Computed values

hexagonal bismuth orthophosphate (No. 152)
functional: r²SCAN
volume: 15 A^3/atom
measured: volume 15.08 Å³/atom (diffraction)

NiSi3P4 (I-42m), -1% biaxial strain in the (001) plane
functional: GGA-PBEsol
volume: 17 A^3/atom
measured: unstrained NiSi3P4 (I-42m): volume 17.22 Å³/atom (diffraction)

TaNbC (No. 156), 1 + 1 superlattice
functional: DFT-LDA
volume: 13 A^3/atom

hcp elemental cadmium (No. 194), at 4 GPa
functional: PBE+D4
volume: 20 A^3/atom
measured: Cd (P63/mmc) at ambient pressure: volume 21.59 Å³/atom (diffraction)

delta-aluminum oxide hydroxide (No. 31)
functional: HSE
volume: 7 A^3/atom
measured: volume 7.05 Å³/atom (diffraction)

Li3Fe3Te2O12 (No. 3)
functional: r²SCAN
volume: 10 A^3/atom

discandium trisulfide (No. 71)
functional: r²SCAN
volume: 22 A^3/atom

CaGe (No. 63)
functional: r²SCAN
volume: 25 A^3/atom

rubidium trichloromanganate (No. 62)
functional: r²SCAN+U+rVV10
volume: 25 A^3/atom

ilmenite-type magnesium metastannate (No. 148)
functional: PET-OMAD-S (machine-learned potential)
volume: 11 A^3/atom

HfZrSe4 (No. 166), +1.5% biaxial strain in the (0001) plane
functional: GGA-PBEsol
volume: 22 A^3/atom

Rb2PtBr5 (No. 123)
functional: r²SCAN+rVV10
volume: 34 A^3/atom

zirconium (No. 225)
functional: DFT-LDA
volume: 22 A^3/atom
measured: Zr (Im-3m): volume 23.72 Å³/atom (diffraction)

hcp rhenium
functional: GGA-PBE
volume: 15 A^3/atom
measured: volume 14.71 Å³/atom (diffraction)

CsP2 (No. 166)
functional: r²SCAN
volume: 34 A^3/atom

AlB2-type MgB2 (P6/mmm), -1% uniaxial strain along [11-20]
functional: GGA-PBE
volume: 10 A^3/atom
measured: unstrained MgB2 (P6/mmm): volume 9.68 Å³/atom (diffraction)

Ge2STe (No. 160), +0.75% biaxial strain in the (0001) plane
functional: DFT-LDA
volume: 22 A^3/atom

KNaMgGeO4 (No. 7)
functional: r²SCAN
volume: 14 A^3/atom

GaAlP2 (No. 156)
functional: PET-OMat-S (machine-learned potential)
volume: 21 A^3/atom

NbWSi4 (No. 123)
functional: r²SCAN
volume: 14 A^3/atom

Be(BF4)F (No. 62)
functional: r²SCAN
volume: 11 A^3/atom

Ni2Zn2Ga (No. 139)
functional: r²SCAN
volume: 12 A^3/atom

Na2AgSn (P63/mmc), +2.25% uniaxial strain along [0001]
functional: GGA-PBE
volume: 27 A^3/atom

La2Ir2In (No. 127)
functional: r²SCAN
volume: 24 A^3/atom

CrOF2 (P3112)
functional: GGA-PBE
volume: 11 A^3/atom

L11 NiCu
functional: PET-OMat-S (machine-learned potential)
volume: 11 A^3/atom

Ba4P2O (No. 64)
functional: r²SCAN
volume: 32 A^3/atom

potassium hexafluoroniobate(V) (No. 63)
functional: GGA-PBE
volume: 28 A^3/atom
measured: KNbF6 (P-4c2): volume 16.85 Å³/atom (diffraction)

alpha-germanium(II) telluride (No. 160), -3% biaxial strain in the (0001) plane
functional: GGA-PBEsol
volume: 25 A^3/atom
measured: unstrained GeTe (Fm-3m): volume 27.27 Å³/atom (diffraction)

EuS (Fm-3m)
functional: GGA-PBEsol
volume: 23 A^3/atom
measured: volume 26.58 Å³/atom (diffraction)

CsAsF6 (F-43m)
functional: r²SCAN
volume: 23 A^3/atom

ZrPtGe (No. 216), -1% uniaxial strain along [110]
functional: PW91
volume: 20 A^3/atom
measured: unstrained ZrPtGe (Pnma): volume 16.91 Å³/atom (295 K, diffraction)